Calculated properties

Formula & Space group & Case & Theory & Remark & Result & experiment \\
\hline
SrFe(SO4)2 & #12 & - & r2SCAN+U & - & D_calc 3.48 g/cm^3; signed distance to the hull of all other phases (positive above) 16 meV per atom & - \\
Sc3CNCl2 & R3m & - & r2SCAN+rVV10 & - & D_calc 3.45 g/cm^3; signed distance to the hull of all other phases (positive above) 55 meV per atom; atomization energy per atom 5.90 eV/atom & - \\
Ba2ZnSi3 & #187 & - & r2SCAN+rVV10 & - & volume per atom 26 Å3/atom & - \\
MgZn2S3 & #119 & keeping the CdZn2S3 lattice & PBE0@PBE & - & calculated band-gap energy 4.2 eV & - \\
Li2Co2(PO4)(P2O7) & #8 & - & r2SCAN+U & - & calculated smallest valence-to-conduction band separation at the same k-point 0.31 eV & - \\
Ta3CAs2 & #194 & - & DFT-PBEsol & - & volume per atom 15 Å3/atom & - \\
ordered Ta0.5Nb0.5B2 & #47 & compare: mixture & RPBE & - & volume calculated with the RPBE functional 9.38 Å3/atom; formation energy computed using the RPBE functional -0.678 eV/atom & - \\
dysprosium oxide telluride & #139 & - & DFT-PBE & - & D_calc 8.31 g/cm^3; signed distance to the hull of all other phases (positive above) -105 meV per atom & - \\
GeSb2Se4 & - & sheet, two layers, parallel, Se over a deeper Se & rev-vdW-DF2 & - & DOS within ~0.2 eV of EF 0.118 states/eV per atom & - \\
NaTlBi2S4 & P2/m & - & r2SCAN+rVV10 & - & electron DOS mass 0.19 m₀; lightest principal electron mass 0.19 m₀; heaviest principal electron mass 0.25 m₀; energy of the next band above the CBM at the same k-point, relative to the CBM 0.54 eV; m*_DOS,h 0.17 m₀; minimum eigenvalue of the hole effective-mass tensor 0.14 m₀ & - \\
Pb2ThSe4 & #122 & - & r2SCAN+rVV10 & - & min. optical phonon freq. 30 cm⁻¹; highest zone-centre phonon wavenumber with the longitudinal-optical (LO) correction 185 cm⁻¹ & - \\
CrB-type LaGa & Cmcm & - & DFT-PBEsol & - & formation enthalpy -0.6 eV/atom & - \\
ordered InAlSe1.5Te1.5 & - & neutral Te on the In site (5-fold site) in a sheet, 20 atoms per supercell & DFT-PBE & - & thickness between the outermost atoms 6.937 Å; average displacement of first-nearest-neighbor atoms away from the defect site 0.060 Å; displacement d_max of the most displaced host atom 0.219 Å & - \\
Mg3CuZn5 & #193 & - & DFT (r2SCAN) & - & volume per atom 16 Å3/atom & - \\
ScTaAl2As2 & F222 & - & DFT (r2SCAN) & doubtful: it includes the strain energy of another functional's geometry & formation enthalpy -0.4 eV/atom & - \\
NaEuZnO3 & #186 & - & the Hubbard-I limit (on PBEsol, with multiplets scaled to measurement) & - & charge transfer energy ΔCT from the occupied bands to the 4f shell 3.32 eV; rare-earth valence (Hubbard-I) 3 & - \\
KNiP3O9 & #146 & - & r2SCAN+U & - & calculated smallest valence-to-conduction band separation at the same k-point 5.08 eV & - \\
LiAlAs2O7 & #5 & gap: G0W0 & the Bethe-Salpeter equation (on r2SCAN's bands, from G0W0's gap) & - & calculated energy of the lowest optically active exciton (with Eg from G0W0) 6.19 eV & - \\
Cs2KLa3S6 & #12 & - & DFT-PBEsol & - & mean bond length at the K site for 6-fold coordination 3.401 Å; mean bond length at the Cs site for 6-fold coordination 3.437 Å & - \\
ordered MgGe0.5Si0.5O3 & #146 & neutral Si on the Mg site (site 2 of 2), 40 atoms per supercell & revPBE+D3(BJ) & - & calculated width of the largest electronic gap close to EF 3.035 eV; calculated energy separation between the highest filled and lowest empty states 2.027 eV & - \\
BiRhS & P213 & - & r2SCAN+rVV10 & - & calculated band-gap energy 0.6 eV & - \\
ordered Sr0.5Ca0.5AgP & #164 & - & r2SCAN+rVV10 & - & formation enthalpy -0.9 eV/atom & - \\
LiCoS2 & #122 & - & DFT (r2SCAN) & - & current spin polarization P (maximized over direction) 0.0 %; maximal altermagnetic spin-splitting energy 0.29 eV; average AM spin splitting 0.052 eV; energy of the lowest non-altermagnetic order relative to the lowest altermagnetic order 40.9 meV per magnetic atom & - \\
RbHoSe2 & #166 & - & r2SCAN+rVV10 & - & D_calc 5.68 g/cm^3; signed distance to the hull of all other phases (positive above) -195 meV per atom & - \\
KAlSi & P4/nmm & - & DFT (r2SCAN) & - & volume per atom 25 Å3/atom & - \\
face-centered cubic iridium & - & - & optB88-vdW & - & volume per atom 15 Å3/atom & volume 14.15 Å³/atom (diffraction) \\
AlB2-type scandium diboride & - & - & DFT-PBEsol & - & volume per atom 10 Å3/atom & volume 10.08 Å³/atom (diffraction) \\
xenotime yttrium(III) phosphate & - & - & DFT (LDA) & - & volume per atom 12 Å3/atom & volume 11.94 Å³/atom (diffraction) \\
Ba4Ag3 & I-43d & - & DFT-PBEsol & - & full-QHA αV/3 at 300 K (PBEsol) 26.8 ppm/°C; proportion of the expansion from γ > 0 modes offset by γ < 0 modes at 300 K in PBEsol 0.0 % & - \\
AgPbI3 & P-31m & - & r2SCAN+rVV10 & - & D_calc 6.00 g/cm^3; atomization energy per atom 2.65 eV/atom & - \\
VRh & #65 & - & DFT (r2SCAN) & - & volume per atom 13 Å3/atom & VRh (P4/mmm): volume 13.58 Å³/atom (diffraction) \\
SrNiCuSi & R3m & - & DFT-PBEsol & - & total magnetic moment per atom 0.0 μB per atom & - \\